Values from experiment

compound	cell volume (measured) [Å³]
Ag3AsS3 (proustite, R3c, hexagonal axes, 42 atoms per cell, 299 K, X-ray diffraction)	880.9
Li (bcc, Im-3m, 2 atoms per cell, 298 K)	43.24
CoAs (Pnma, Z = 4, diffraction)	108.2
ThFeAsN (ZrCuSiAs type, P4/nmm, 8 atoms per cell)	139
Mn3Al10 (P63/mmc, Z = 2)	389.2
CsSmSiS4 (P212121, 28 atoms per cell, diffraction)	765.6
ErMn6Sn6 (hexagonal, ferrimagnetic, P6/mmm, Z = 1, single crystal, 5 K, single-crystal neutron diffraction)	234.4
CuBr (F-43m, 8 atoms per cell, diffraction)	184.8
Ti6Si2B (P-62m, Z = 1, diffraction)	133.7
MnP (Pnma, 8 atoms per cell, single crystal, 298 K, single-crystal X-ray diffraction)	98.28
PuMo6Se8 (rhombohedral, R-3, Z = 3, hexagonal axes)	927
Sr(SbO3)2 (P-31m, 9 atoms per cell)	129.2
KH12RhC4S2Cl4O2 (P212121, 104 atoms per cell, 290 K, diffraction)	1351
HoAl2 (Fd-3m, 24 atoms per cell, powder)	476.9
Na2TeO4 (P21/c, 56 atoms per cell, diffraction)	739
CsY10C4I18 (P-1, 33 atoms per cell, diffraction)	1117
YHg3 (Mg3Cd type, hexagonal, P63/mmc, Z = 2, powder X-ray diffraction)	180.7
NaNbCl6 (P21/c, Z = 4, diffraction)	833.2
Cu2CdGeSe4 (stannite, I-42m, Z = 2, 300 K)	365.4
K2VCuSe4 (Fddd, 64 atoms per cell, 293 K, X-ray diffraction)	1753
FeSe (NiAs type, P63/mmc, 4 atoms per cell)	68.25
Hg2C2S3I4 (P21/c, 44 atoms per cell, 173 K, diffraction)	1291
C5H11O5N (Cc, 88 atoms per cell, 122 K, diffraction)	736.1
RhMg (CsCl type, Pm-3m, 2 atoms per cell, 298 K)	29.76